Calculated properties

1. PdRh6V (space group #123): r2SCAN meta-GGA volume 14 Å³/atom
2. Co2O4Pa (space group #74): r2SCAN+U volume 11 Å³/atom
3. orthorhombic GeSe: DFT (PBEsol) volume 22 Å³/atom [measured: volume = 22.91 Å³/atom (diffraction)]
4. CuPd5Ti2 (space group #139): DFT (PBEsol) volume 14 Å³/atom